Computed values

formula & space group & expt. & method & remark & E_form [eV atom⁻¹] \\
\hline
HfNiIrGa & F-43m & - & r²SCAN & - & -0.69 \\
ordered Ga0.25Al0.75 & Pmmm & - & r²SCAN & - & 0.05 \\
AgRhS2 & P21/m & - & r2SCAN+rVV10 & - & -0.45 \\
Pd12Pt6Sn & R-3 & - & r²SCAN & - & -0.13 \\
Y3ScMg & C2/m & - & r²SCAN & - & 0.01 \\
La5Ga3 & I4/mcm & - & r²SCAN & - & -0.54 \\
BiSnSe & P3m1 & - & r2SCAN+rVV10 & - & -0.26 \\
Ga2Sn2S5 & Pna21 & - & r²SCAN & - & -0.69 \\
K2FeC4O4 & Fddd & - & r²SCAN & - & -0.98 \\
NaTlFe2S4 & C2 & - & PET-OMat-S (machine-learned potential) & - & -0.53 \\
HgZn3Se2Te2 & R3m & - & WC & doubtful: it includes the strain energy of another functional's geometry & -0.37 \\
Sc2Pt4Zn3 & C2/m & - & rSCAN & doubtful: it includes the strain energy of another functional's geometry & -0.92 \\
BeAl2VO6 & Pnma & - & r2SCAN+U & - & -3.05 \\
orthorhombic LaRhO3 & - & - & r²SCAN & - & -2.37 \\
Y2Al3Si & Pmm2 & - & r²SCAN & - & -0.58 \\
α-MoO3 & Pnma & formation enthalpy = -1.89 eV/atom (298 K) & r2SCANh & - & -2.00 \\
Hf3Zn5 & Cmcm & - & r2SCAN+rVV10 & - & -0.25 \\
CeRhIn5 & P4/mmm & - & HSEsol & - & -0.66 \\
La4CuGe8 & Pmm2 & - & r²SCAN & - & -0.66 \\
Sn6SiO8 & F-43m & - & SevenNet-0 (machine-learned potential) & - & -1.62 \\
SrRu2Zn2C & P4/mmm & - & r²SCAN & - & -0.17 \\
BaCuFeCmO5 & P4mm & - & r2SCAN+U & - & -2.40 \\
Sr2SbI & R-3m & - & r2SCAN+rVV10 & - & -1.58 \\
Co2TiSi & Fm-3m & formation enthalpy = -245.6 kJ/mol (powder, 298 K, high-temperature direct synthesis calorimetry) & vdW-DF3-opt2 & - & -0.68 \\
ScPuCl6 & C2/m & - & r2SCAN+rVV10 & - & -2.44 \\
Y2ScRhGa3Sn2 & Amm2 & - & r²SCAN & - & -0.75 \\
EuIr2Ga8 & Pbam & - & r²SCAN & - & -0.51 \\
TiAlMo5 & Fmm2 & - & HSE06 & - & -0.06 \\
TiRh3 & Pm-3m & - & PBE0 & - & -0.81 \\
V3Fe2Pt3 & Immm & - & r²SCAN & - & -0.44 \\
La2NiGa6 & Fm-3m & - & r²SCAN & - & -0.61 \\
Ag2GaBTe3Se & P1 & - & PBEsol & - & -0.06 \\